Cd2Hg2SSeTe2 in Cmm2 / Stillinger-Weber (force field) / volume 30 Å³ per atom
MgCdBeSnS4 in I-4 / r2SCAN / volume 23 Å³ per atom
AlB2N3 in P3m1, +1% uniaxial strain along [11-20] / PBEsol / volume 7 Å³ per atom
CuAu-I-type MnIr / r2SCAN / volume 14 Å³ per atom; vs expt.: volume 13.53 Å³/atom (diffraction)
orthorhombic Al3 Cu1 Ru2 in Cmmm, at 5 GPa / PBEsol / volume 13 Å³ per atom
Rh2TaIn in Pmmm / r2SCAN / volume 16 Å³ per atom
tetragonal Bi1 Na1 O8 S1 W1 in I4̄ / r2SCAN / volume 13 Å³ per atom
Pt2Ge2TeSe in P21, 2 + 2 superlattice / PET-MAD-S 1.6 (machine-learned potential) / volume 20 Å³ per atom
trigonal La3 N2 in P3̄m1 / r2SCAN+rVV10 / volume 23 Å³ per atom
monoclinic Mo6 W1 in C2/m, +0.8% (001) biaxial strain / r2SCAN / volume 16 Å³ per atom
rock-salt LaN in Fm-3m / LDA / volume 18 Å³ per atom; vs expt.: volume 18.30 Å³/atom (diffraction)
orthorhombic Cd1 Te2 Zn1 in Pmc2₁ / r2SCAN / volume 32 Å³ per atom
hexagonal Ni1 Sn8 in P6̄2m / HSE06 / volume 25 Å³ per atom
cubic Au3 Mg4 Pt1 Sb4 in P4̄3m / PET-OMAD-S (machine-learned potential) / volume 22 Å³ per atom
monoclinic Mg8 O16 Si3 Ti1 in Pm / PBEsol / volume 11 Å³ per atom
orthorhombic In5 Y6 Zn1 in Cmmm / r2SCAN / volume 26 Å³ per atom
monoclinic Hg4 S1 Se1 Te2 in C2/m / vdW-DF2 / volume 29 Å³ per atom
orthorhombic Ni1 Ta2 in Fmmm / r2SCAN / volume 15 Å³ per atom; vs expt.: Ni1 Ta2 (I4/mcm): volume 15.55 Å³/atom (diffraction)
orthorhombic Ba1 Ni1 O5 Pr2 in Immm / r2SCAN+U+rVV10 / volume 15 Å³ per atom; vs expt.: volume 14.85 Å³/atom (diffraction)
monoclinic Bi2 O4 Zn1 in C2/m / r2SCAN / volume 15 Å³ per atom
Tl2MgF4 in I4/mmm / LDA / volume 15 Å³ per atom
AgAlP2S6 in C2 / r2SCAN / volume 21 Å³ per atom
cubic Al1 Rh2 Zn1 in Fm3̄m, -1% strain applied along the [001] axis / MACE-MPA-0 (machine-learned potential) / volume 14 Å³ per atom
monoclinic Ba1 F7 Mo1 in P2₁/c / r2SCAN+U / volume 15 Å³ per atom